Simulation summary

LDA predicts that HfO2Sn3Zr4 (Fmmm, #69) has a density of states within about 0.2 eV of the Fermi energy of 0.535 states/eV per atom. r2SCAN+SOC predicts that Mo6NbTa (P4/mmm, #123) (under biaxial strain of +2% in the (100) plane) has a density of states within about 0.2 eV of the Fermi energy of 0.488 states/eV per atom, a ΔE vs. the undeformed cell of 15.06 meV/atom and an average in-plane normal stress (+ tensile, − compressive) of 7.243 GPa. LDA predicts that Cu4InMn (F-43m, #216) ([110] axis strained uniaxially by +1%) has a density of states within about 0.2 eV of the Fermi energy of 0.314 states/eV per atom, a spin polarization P close to the Fermi level of 37.69 % and a max. atomic spin moment ms of 3.705 Bohr magnetons. In the lab, unstrained Cu4InMn (P63mc) shows an ordered moment of 4.5 μB (for Mn, at 22 K, by neutron diffraction). HISS predicts that MoP2 (C2/m, #12) (under biaxial strain of +1.5% in the (001) plane) has a density of states within about 0.2 eV of the Fermi energy of 0.134 states/eV per atom, a ΔE vs. the undeformed cell of 8.301 meV/atom and an average in-plane normal stress (+ tensile, − compressive) of 6.064 GPa. r2SCAN+rVV10 gives P2Se4TiZr3 (Pm, #6) (remark: doubtful) a density of states within about 0.2 eV of the Fermi energy of 0.384 states/eV per atom. PBEsol gives Au7Pd (Fm-3m, #225) a density of states within about 0.2 eV of the Fermi energy of 0.317 states/eV per atom. optB88-vdW gives CuNiRu (I4mm, #107) a density of states within about 0.2 eV of the Fermi energy of 1.281 states/eV per atom and an average vF of 2.753 10⁵ m/s. r2SCAN+SOC predicts that NbAgCu4 (F-43m) has a density of states within about 0.2 eV of the Fermi energy of 0.465 states/eV per atom. PBEsol predicts that Au3Sn4 (R-3m, #166) has a density of states within about 0.2 eV of the Fermi energy of 0.425 states/eV per atom. r2SCAN+D3(BJ)-ATM gives HfIn6 (Fm-3m, #225) a density of states within about 0.2 eV of the Fermi energy of 0.435 states/eV per atom. r2SCAN gives AlNb (Fd-3m, #227) (same cell size and shape as WAl) a density of states within about 0.2 eV of the Fermi energy of 0.688 states/eV per atom, a direction-averaged ωp of 5.552 eV and a directionally averaged resistivity–mean free path product of 9.787 10⁻¹⁶ Ω m². PBEsol predicts that a (010)-oriented surface of Fe11Si (Cmmm, #65) (t_film = 5.9 Å) has a density of states within about 0.2 eV of the Fermi energy of 1.156 states/eV per atom, a spin polarization P close to the Fermi level of -33.32 % and a max. atomic spin moment ms of 2.563 Bohr magnetons. r2SCAN+rVV10 predicts that SnPbGe2Te6 (P312) (-1% biaxial strain in the (0001) plane) has a density of states within about 0.2 eV of the Fermi energy of 0.288 states/eV per atom, a ΔE vs. the undeformed cell of 1.580 meV/atom and an average in-plane normal stress (+ tensile, − compressive) of -0.768 GPa. r2SCAN+D4 predicts that Al3AsGaN3 (Pm, #6) ([100] axis strained uniaxially by +1.6%) has a density of states within about 0.2 eV of the Fermi energy of 0.047 states/eV per atom, a ΔE vs. the undeformed cell of 2.562 meV/atom and a σ (uniaxial, tension positive) of 4.043 GPa. WC gives B4Mo3 (Immm, #71) (same cell size and shape as Cr3B4) a density of states within about 0.2 eV of the Fermi energy of 0.336 states/eV per atom. PBEsol gives FSTb (P4/nmm, #129) a density of states within about 0.2 eV of the Fermi energy of 2.360 states/eV per atom, a spin polarization P close to the Fermi level of -100 % and a max. atomic spin moment ms of 5.795 Bohr magnetons.